tetragonal iridium indium germanide (IrInGe) in #129 was studied in r²SCAN, where its density of states at the Fermi level with spin-orbit coupling equals 0.44 per eV per atom.

Within HSE, orthorhombic sodium iron nitride (Na2FeN2) in #72 is found to have a computed lowest direct bandgap of 1.66 eV.

Within r2SCAN + SOC, holes in tetragonal lanthanum copper oxyselenide (LaCuOSe) in #129 is found to have a (PF/τ)_max (300 K) of 8.0 ×10¹⁰ W/(m K² s), a (PF/τ)_max (600 K) of 21 ×10¹⁰ W/(m K² s) and a (PF/τ)_max (900 K) of 31 ×10¹⁰ W/(m K² s).

A neutral vacancy on the titanium sublattice (13-fold site) in trigonal intermetallic Ti6NiBi2 in #157 (supercell of 27 atoms) was studied in HSEsol, where its electronic DOS in a window of about ±0.4 eV centered on the Fermi energy equals 0.706 states/eV per atom.

rhombohedral ScAlCO in #166 was studied in HSE, where its computed band gap equals 1.18 eV.

Within r²SCAN, orthorhombic intermetallic V6CrMn in #38 is found to have a plasma energy of 5.12 eV, a root-mean-square Fermi velocity of 3.94 ×10⁵ m/s, a product of resistivity and mean free path of 8.56 ×10⁻¹⁶ Ω m², a minimum plasma frequency of 4.75 eV, a plasma frequency along the direction where it is highest of 5.54 eV and a ρ × λ (best axis) of 7.00 ×10⁻¹⁶ Ω m².

monoclinic rubidium gadolinium scandium oxide (Rb2GdScO4) in #10 was studied in PBEsol ΔSCF, scaled to measurement, where its predicted lowest Ce³⁺ 4f → 5d excitation energy equals 2.11 eV.

orthorhombic germanium disulphide was studied in r2SCAN+rVV10, where its G equals 14.5 GPa, its elastic modulus (E) equals 36.0 GPa, its Poisson's ratio equals 0.24, its calculated density equals 2.99 g/cm³, its bulk modulus −V(∂P/∂V) equals 20.3 GPa and its universal anisotropy index A^U equals 2.0. When GeS2 (Fdd2) is measured, the density is 3.01 g/cm³ (orthorhombic). When GeS2 (amorphous) is measured, the shear modulus is 8.9 GPa, the Young's modulus is 20 GPa and the bulk modulus is 13.5 GPa.